DFT results

Sr4Ru2CoNiSi4 (space group I-42m) by PBEsol+DMFT => electronic heat capacity coefficient γ 22.26 mJ/(mol K²)
SbRh3 (space group Pm-3m) by PBEsol+DMFT => electronic heat capacity coefficient γ 4.488 mJ/(mol K²)
NbAg3Au (space group Cm) by PBEsol+DMFT => electronic heat capacity coefficient γ 18.305 mJ/(mol K²)
Ir2Co3PtAl2 (space group Pmmm), (001) biaxial strain, ε = -0.5% by PBEsol+DMFT => electronic heat capacity coefficient γ 54.016 mJ/(mol K²)
W4Mo4CoNi (space group P1) by PBEsol+DMFT => electronic heat capacity coefficient γ 49.62 mJ/(mol K²)
Ti6O (space group P-31m) by PBEsol+DMFT => electronic heat capacity coefficient γ 13.580 mJ/(mol K²)
YFeOSe2 (space group C2/m) by PBEsol+DMFT => electronic heat capacity coefficient γ 57.00 mJ/(mol K²)
MoB3 (space group R-3m) by PBEsol+DMFT => electronic heat capacity coefficient γ 1.180 mJ/(mol K²)
Ni3Sb2As2 (space group P21/c) by PBEsol+DMFT => electronic heat capacity coefficient γ 8.603 mJ/(mol K²)
Hf4Fe (space group I4/m), under an applied pressure of 6 GPa by PBEsol+DMFT => electronic heat capacity coefficient γ 17.930 mJ/(mol K²)
ScZr4Co5 (space group P4/mmm) by PBEsol+DMFT => electronic heat capacity coefficient γ 47.17 mJ/(mol K²)
ScNi2P2 (space group P-3m1) by PBEsol+DMFT => electronic heat capacity coefficient γ 12.895 mJ/(mol K²)
TiVIr6 (space group P-6m2), under an applied pressure of 5 GPa by PBEsol+DMFT => electronic heat capacity coefficient γ 10.712 mJ/(mol K²)
YMn3Ga9 (space group C2/m), +1.5% uniaxial strain along [001] by PBEsol+DMFT => electronic heat capacity coefficient γ 60.88 mJ/(mol K²)
LuScNb2Si2 (space group P4mm) by PBEsol+DMFT => electronic heat capacity coefficient γ 19.536 mJ/(mol K²)
TiTa3Si2 (space group Fmm2) by PBEsol+DMFT => electronic heat capacity coefficient γ 9.468 mJ/(mol K²)
1T-niobium(IV) selenide (NbSe2) (space group P-3m1) by PBEsol+DMFT => electronic heat capacity coefficient γ 5.070 mJ/(mol K²) [experiment: NbSe2 (2H, P63/mmc): Sommerfeld coefficient = 18.51 mJ/(mol K²)]
Ni3Sn2In (space group Cmcm) by PBEsol+DMFT => electronic heat capacity coefficient γ 8.382 mJ/(mol K²)
CoAlCu (space group I4mm) by PBEsol+DMFT => electronic heat capacity coefficient γ 4.044 mJ/(mol K²)
SrNiAuZn2 (space group Cmcm) by PBEsol+DMFT => electronic heat capacity coefficient γ 6.690 mJ/(mol K²)
dimanganese phosphide (Mn2P) (space group I4/mcm), +3.6% [001]/[110] shear strain by PBEsol+DMFT => electronic heat capacity coefficient γ 15.369 mJ/(mol K²) [experiment: unstrained Mn2P (P-62m): Sommerfeld coefficient = 23.7 mJ/(mol K²) (by adiabatic calorimetry)]
HfTiWSn (space group P4mm) by PBEsol+DMFT => electronic heat capacity coefficient γ 6.172 mJ/(mol K²)
ZrTi2Ir2RhIn3 (space group Amm2) by PBEsol+DMFT => electronic heat capacity coefficient γ 6.048 mJ/(mol K²)
Nb3N (space group R-3c) by PBEsol+DMFT => electronic heat capacity coefficient γ 7.592 mJ/(mol K²)